At the r²SCAN level, BaNi8As4 [I4/m] shows an interband ε2 (3 eV) of 8.2 and an interband ε2 (5 eV) of 6.5.

According to BEEF-vdW, B2 PbTe (at 1.5 GPa) has a volume of 31.8 Å³ per atom. Experimentally, PbTe (Fm-3m) at ambient pressure has a volume of 33.60 Å³/atom (diffraction).

According to r²SCAN, Mg2Co3Sn [No. 166] has a field gradient Vzz (Mg) of -0.41 ×10²¹ V/m², a field gradient's asymmetry (Mg) of 0.00, a quadrupole coupling size (Mg) of 1.98 MHz, a highest NQR line (Mg) of 0.595 MHz, a field gradient Vzz (Co) of -2.17 ×10²¹ V/m² and a field gradient's asymmetry (Co) of 0.23.

At the r2SCAN+rVV10 level, Cs3Sn4Cl12 [No. 229] shows a band centre from the Fermi level (filled shells, Cl 3p) of -3.37 eV.

At the r²SCAN level, Be on Si's site next to N on C's site in 4H-SiC [P63mc] shows a binding energy (positive if they attract) (Be_Si(-1) + N_C(+1) → Be_Si–N_C(0)) of 1.18 eV and a binding energy (positive if they attract) (Be_Si(-2) + N_C(+1) → Be_Si–N_C(-1)) of 1.79 eV.

At the r2SCAN shifted to the HSE06 gap level, Ga2TaSbO8 [No. 65] shows an onset of direct absorption at 1 per μm of 4.25 eV, a theoretical onset above band gap of 0.76 eV, an onset of direct absorption at 10 per μm of 5.47 eV, a direct absorption at 589 nm of 0.00 per μm and an efficiency of an ideal solar cell 0.5 μm thick by direct absorption of 0.0 %.

At the r²SCAN level, amorphous Si0.79Al0.21O0.421N0.983 (remark: a learned potential made the glass) shows a static dielectric constant of 7.923.

According to r2SCAN with spin–orbit coupling, electrons in pyrochlore La2Hf2O7 [Fd-3m] has a highest power factor over relaxation time (300 K) of 23 ×10¹⁰ W/(m K² s), a highest power factor over relaxation time (600 K) of 28 ×10¹⁰ W/(m K² s) and a highest power factor over relaxation time (900 K) of 27 ×10¹⁰ W/(m K² s).